{"compound": "Co4Ga3Sn", "space_group": "R-3m", "method": "DFT-LDA", "total magnetic moment per atom [μ_B/atom]": 0.17}
{"compound": "Nb6CrGa2", "space_group": "P-62m", "method": "r²SCAN", "total magnetic moment per atom [μ_B/atom]": 0.00}
{"compound": "SmMn2Ge2", "space_group": "P21/m", "method": "r²SCAN", "remark": "4f moments left out", "total magnetic moment per atom [μ_B/atom]": 0.00, "measured": "SmMn2Ge2 (I4/mmm): saturation moment per atom = 0.68 μB (powder, 1.5 K, magnetisation to 7 T)"}
{"compound": "GdNiO2", "space_group": "P4/mmm", "system": "8 GPa", "method": "GGA-PBEsol", "total magnetic moment per atom [μ_B/atom]": 1.73}
{"compound": "Mg3HfTi2Ag6", "space_group": "Cmmm", "system": "+2% [100] uniaxial strain", "method": "DFT-LDA", "total magnetic moment per atom [μ_B/atom]": 0.08}
{"compound": "UAu2B2C", "space_group": "I4/mmm", "method": "r²SCAN", "total magnetic moment per atom [μ_B/atom]": 0.00}
{"compound": "BaTi2Nb2O6", "space_group": "P4/mmm", "method": "r2SCANh", "total magnetic moment per atom [μ_B/atom]": 0.00}
{"compound": "Ti8MnSn2", "space_group": "Immm", "method": "r²SCAN", "total magnetic moment per atom [μ_B/atom]": 0.00}
{"compound": "Ti3Fe8In", "space_group": "R3m", "method": "r²SCAN", "total magnetic moment per atom [μ_B/atom]": 1.23}
{"compound": "InSb3", "space_group": "R-3m", "method": "r2SCAN+rVV10", "total magnetic moment per atom [μ_B/atom]": 0.00}
{"compound": "CaSc2FeS6", "space_group": "R-3", "method": "mTASK", "total magnetic moment per atom [μ_B/atom]": 0.41}
{"compound": "Mn4O(PO4)2", "space_group": "P21/c", "method": "r2SCAN+U", "total magnetic moment per atom [μ_B/atom]": 0.00}
{"compound": "Zr2Co2Cu", "space_group": "Immm", "method": "r²SCAN", "total magnetic moment per atom [μ_B/atom]": 0.00}
{"compound": "EuH2", "space_group": "Pnma", "method": "r²SCAN", "total magnetic moment per atom [μ_B/atom]": 2.33}
{"compound": "Sc4B4CO", "space_group": "R3m", "method": "GGA-PBEsol", "total magnetic moment per atom [μ_B/atom]": 0.00}
{"compound": "Ti2V(PO4)3", "space_group": "Cmcm", "method": "r2SCAN+U", "total magnetic moment per atom [μ_B/atom]": 0.00}
{"compound": "GdTc2P2", "space_group": "I4/mmm", "method": "r²SCAN", "total magnetic moment per atom [μ_B/atom]": 1.42}
{"compound": "Sr3Ga2As4", "space_group": "C2/c", "method": "HSEsol", "total magnetic moment per atom [μ_B/atom]": 0.00}
{"compound": "KCeSiS4", "space_group": "P21/m", "method": "r2SCAN+rVV10", "total magnetic moment per atom [μ_B/atom]": 0.14}
{"compound": "Sr2NiZn2P3", "space_group": "P63/mmc", "method": "r²SCAN", "total magnetic moment per atom [μ_B/atom]": 0.03}
{"compound": "NiRuTeO6", "space_group": "P-31c", "method": "r2SCAN+U", "total magnetic moment per atom [μ_B/atom]": 0.00}
{"compound": "K2Cu2(SO4)3", "space_group": "P212121", "method": "r²SCAN", "total magnetic moment per atom [μ_B/atom]": 0.00}
{"compound": "Pb2Cu(OH)4Cl2", "space_group": "P4mm", "method": "r2SCAN+rVV10", "total magnetic moment per atom [μ_B/atom]": 0.00}
{"compound": "Cs2Au3", "space_group": "R-3m", "method": "r2SCAN+rVV10", "total magnetic moment per atom [μ_B/atom]": 0.00}